DFT results

We ran HSE06 on rhombohedral ordered Ga0.5Al0.5As0.5P0.5 in R3m and found that its lattice thermal conductivity along the most conductive direction at 300 K from the Boltzmann transport equation with HSE06 is 53.29 W/m-K.
When tetragonal PaBO4 in I41/amd (temperature: 300) is calculated with HSE06, the lattice thermal conductivity along the most conductive direction at 300 K from the Boltzmann transport equation with HSE06 is 15.12 W/m-K, the average isotopically pure lattice thermal conductivity at 300 K (BTE, HSE06) is 12.24 W/m-K, the fraction of the scattering of heat-carrying phonons arising from four-phonon (4ph) processes in an HSE06 Boltzmann transport calculation at 300 K is 4.3 %, the Λ_50 at 300 K (phonon BTE, HSE06) is 37.3 nm, the κ_ph(300 K) along a from HSE06 Boltzmann transport calculations is 10.73 W/m-K and the HSE06 phonon thermal conductivity in the b direction at 300 K from Boltzmann transport theory is 10.73 W/m-K.
We ran HSE06 on orthorhombic YMoO3 in Pnma (temperature: 300) (remark: without scattering by spins) and found that its lattice thermal conductivity along the most conductive direction at 300 K from the Boltzmann transport equation with HSE06 is 3.11 W/m-K, its average isotopically pure lattice thermal conductivity at 300 K (BTE, HSE06) is 2.48 W/m-K, its κ_ph(300 K) along a from HSE06 Boltzmann transport calculations is 3.11 W/m-K, its HSE06 phonon thermal conductivity in the b direction at 300 K from Boltzmann transport theory is 2.20 W/m-K and its HSE06 κ_ph(300 K) along the crystallographic c axis from the Peierls–Boltzmann equation is 2.08 W/m-K.
When orthorhombic gadolinium scandium oxide (GdScO3) in Pnma (temperature: 300) is calculated with HSE06 (remark: without scattering by spins), the lattice thermal conductivity along the most conductive direction at 300 K from the Boltzmann transport equation with HSE06 is 4.09 W/m-K, the average isotopically pure lattice thermal conductivity at 300 K (BTE, HSE06) is 3.73 W/m-K, the κ_ph(300 K) along a from HSE06 Boltzmann transport calculations is 3.60 W/m-K, the HSE06 phonon thermal conductivity in the b direction at 300 K from Boltzmann transport theory is 3.43 W/m-K and the HSE06 κ_ph(300 K) along the crystallographic c axis from the Peierls–Boltzmann equation is 4.09 W/m-K. As measured, it has a thermal conductivity of 3.5 W/(m K) (350 K, 3-omega).